[r²SCAN+U+rVV10] monoclinic rubidium cobalt scandium chloride (RbCo2ScCl8) (space group C2/m, No. 12): hull distance = 81 meV/atom, calculated density = 2.74 g cm⁻³
[r²SCAN+rVV10, corrected for spin-orbit coupling] cubic cesium tin trichloride (space group Pm-3m, No. 221): calculated smallest valence-to-conduction band separation at the same k-point = 0.46 eV; vs measured: optical gap 2.83 eV (at room temperature, by diffuse reflectance, on a powder)
[r²SCAN+rVV10] BaAu2SnSe3S (space group P1): barium 5p occupation number per atom = 6.0, normalized first moment of the occupied Ba 5p projected density of states about the VBM = -13.52 eV, gold 5d occupation number per atom = 9.6, normalized first moment of the occupied Au 5d projected density of states about the VBM = -3.54 eV, tin 5s occupation number per atom = 1.3, normalized first moment of the occupied Sn 5s projected density of states about the VBM = -8.82 eV
[r2SCAN meta-GGA] cubic magnesium yttrium carbide (MgY3C) (space group Pm-3m, No. 221), uniaxial strain ∥ [110]: +2% (remark: without LO-TO splitting): highest Γ-point phonon frequency = 298 1/cm
[r2SCAN meta-GGA] orthorhombic MnAsS (space group Pmn21, No. 31): K0 = 64 GPa
[r2SCAN meta-GGA] Zr2Sb (space group Pnma): optical absorption per unit volume of a small spherical particle in water between 400 and 700 nm = 15 μm²/μm³, optical absorption per unit volume of a small spherical particle in water between 700 and 1350 nm = 5.5 μm²/μm³
[DFT (PBEsol)] Na2Li2NpO5 (space group Cm), Pt substituting for Na (site 1 of 2), 1 in 8: lattice constant a = 10.46 angstrom, lattice parameter b = 4.434 angstrom, unit-cell parameter c = 7.521 angstrom, average distance from the impurity site to the 6 nearest atoms = 2.337 angstrom, relative variation of the volume per atom = 1.444 %
[HSE06 hybrid DFT] hexagonal lithium barium silver phosphide (LiBa2AgP2) (space group P-6m2, No. 187), at the lattice parameters of LiBa2AgAs2: calculated minimum direct band gap = 1.309 eV
[r²SCAN+U] CaFeSiO5 (space group C2/c): antiferromagnetic ordering temperature = 50 K, MFA critical temperature Tc = 76 K, Curie–Weiss temperature = 34 K, magnon bandwidth W = 16 meV, highest magnon speed = 2.7 km/s, min. magnon speed = 1.5 km/s
[r²SCAN+rVV10] two-layer ZrTe slab: normal stiffness = 66.2 GPa/nm, shear-mode force constant per unit area = 39.4 GPa/nm, z_min(upper-layer nuclei) − z_max(lower-layer nuclei) = 2.892 angstrom
[r²SCAN+rVV10] monoclinic Sr2AlGeP (space group P21/m, No. 11): bulk/shear modulus ratio = 1.67, longitudinal wave speed cL = 4.44 km/s, transverse sound velocity = 2.56 km/s, Debye velocity = 2.85 km/s, Debye temperature = 278 K, lower limit of lattice thermal conductivity = 0.57 W/m·K
[r2SCAN meta-GGA] millerite (NiS) (space group R3m) (remark: metallic, and in good metals electrons carry most of the heat): bulk/shear modulus ratio = 1.21, longitudinal wave speed cL = 5.48 km/s, transverse sound velocity = 3.44 km/s, Debye velocity = 3.79 km/s, Debye temperature = 469 K, lower limit of lattice thermal conductivity = 1.2 W/m·K; vs measured: NiS (P63/mmc): Debye temperature 373 K (calorimetric, low-temperature heat capacity)
[r2SCAN meta-GGA] CuMg3O4 (space group I4/mcm): modulus of rigidity (G) = 113 GPa, E = 276 GPa
[r²SCAN+rVV10 and r²SCAN] monoclinic Bi2Hg3S2Cl8 (space group C2/m, No. 12): conduction-band Fröhlich electron–phonon coupling constant = 4.85, electron polaron binding energy = 116 meV, Fröhlich polaron coupling constant for holes = 5.91, effective longitudinal optical phonon frequency = 22 meV
[r²SCAN with HSE06 band edges] O3-NaRhO2 (space group R-3m), interstitial Rh: number of unpaired electrons (q = +2) = 1, number of unpaired electrons (q = +1) = 0.00, number of unpaired electrons (q = 0) = 1, number of unpaired electrons (q = -1) = 0.00
[r2SCAN meta-GGA] trigonal Fr2Ga2Sb2O7 (space group P-3m1, No. 164): main component Vzz of the EFG tensor at Sb = -31.9 ×10²¹ V/m², EFG asymmetry parameter η at the Sb site = 0.00, unsigned quadrupole coupling constant (QCC) of Sb = 419 MHz, frequency of the uppermost Sb NQR line = 126 MHz
[r²SCAN+rVV10 with HSE06 band edges] hafnium diselenide/hafnium disulfide vdW heterojunction: CBM of the top layer relative to the bottom layer = 0.122 eV
[HSE06 hybrid DFT] triclinic CsIn(HPO4)2 (space group P-1, No. 2): calculated smallest valence-to-conduction band separation at the same k-point = 6.10 eV, calculated band gap including spin-orbit coupling = 6.09 eV
[r²SCAN+U] monoclinic Pb2Cu(PO4)2 (space group C2/m, No. 12): main component Vzz of the EFG tensor at Pb = -9.73 ×10²¹ V/m², EFG asymmetry parameter η at the Pb site = 0.46, main component Vzz of the EFG tensor at Cu = -8.49 ×10²¹ V/m², EFG asymmetry parameter η at the Cu site = 0.05, unsigned quadrupole coupling constant (QCC) of Cu = 45.1 MHz, frequency of the uppermost Cu NQR line = 22.6 MHz
[G0W0@r²SCAN (with r²SCAN's spin-orbit coupling added)] tetragonal Na2CdSiO4 (space group I-42m, No. 121): calculated smallest direct gap from G0W0 with spin-orbit coupling = 5.58 eV, calculated direct QP gap minus fundamental QP gap (G_0W_0, SOC included) = 0.78 eV
[r²SCAN+rVV10] non-crystalline As–Te–Se (28 at.% As, 65 at.% Te and 7 at.% Se) (remark: a learned potential made the glass): electronic contribution to the dielectric constant = 17.1, static permittivity εs = 32.4
[r2SCAN meta-GGA] tetragonal hafnium antimonide (Hf5Sb4) (space group I4/m, No. 87): near-Fermi-level density of states (DOS, window half-width ≈ 0.2 eV) = 0.835 states/eV per atom
[r2SCAN meta-GGA] crystalline TiVC2/zirconia gate stack, with 7 O/nm² at the interface (remark: a learned potential made the glass): workfunction of the detached gate metal = 5.575 eV
[r2SCAN meta-GGA] HfTi4Cu (space group P4/mmm): density of states at the Fermi energy including spin-orbit interaction = 0.92 per eV per atom, E_coh (SOC) = 4.75 eV/atom
[r²SCAN with spin–orbit coupling] orthorhombic Na2CaVO(PO4)2 (space group Pnma, No. 62): spin magnetization = 0.07 T
[r2SCAN meta-GGA] orthorhombic Mo2RhNi intermetallic (space group Pmmn, No. 59), biaxial ε∥ = +2.25%, (001) plane: lattice constant a = 4.451 angstrom, lattice parameter b = 5.428 angstrom, unit-cell parameter c = 4.677 angstrom, calculated density = 10.39 g cm⁻³, mean nearest-neighbour (NN) spacing = 2.638 angstrom, shortest Rh nearest-neighbour distance = 2.670 angstrom
[r²SCAN+rVV10] film of C15 PrMg2(100) on cubic titanium nitride (100): work of interfacial separation = 1.71 J m-2, minimum interfacial distance = 2.12 angstrom, ΔΦ (film relative to the substrate) = 0.808 eV
[r²SCAN+rVV10] P4S5 (space group P21): K0 = 12 GPa
[r2SCAN meta-GGA] orthorhombic ZrTa2Ru2 intermetallic (space group Cmcm, No. 63): N_4d(EF) of Zr in states/(eV·Zr atom) = 0.35, N_5d(EF) of Ta in states/(eV·Ta atom) = 0.60, N_4d(EF) of Ru in states/(eV·Ru atom) = 0.56
[r²SCAN+rVV10] film of cubic barium oxide (100) on cubic cesium bromide (110), fit 2: work of interfacial separation = 0.302 J m-2, minimum interfacial distance = 3.21 angstrom, interfacial dipole shift = 0.136 eV
[r²SCAN+rVV10 and r²SCAN] orthorhombic rubidium terbium zinc telluride (RbTbZnTe3) (space group Cmcm, No. 63): strongest IR peak position = 106 1/cm, integrated IR intensity (strongest peak) = 247 km/mol, total intensity of the IR-active modes = 818 km/mol, maximum polar LO phonon wavenumber = 196 1/cm
[DFT (PBEsol)] tetragonal indium bismuth antimonide (In4BiSb3) (space group I4mm, No. 107), 2 GPa: near-Fermi-level density of states (DOS, window half-width ≈ 0.2 eV) = 0.304 states/eV per atom